We ran MS2 on CoTiO3 (space group R-3) (remark: without LO-TO splitting) and found that its highest zone-center phonon is 671 cm⁻¹. As measured, CoTiO3 (R-3) has a highest zone-centre phonon of 693 cm⁻¹ (ilmenite, single crystal, 300 K, polarized Raman scattering). We ran GFN1-xTB (tight binding) on Al₄PAs₂Sb (space group R3m, No. 160) (remark: without LO-TO splitting) and found that its highest zone-center phonon is 408 cm⁻¹.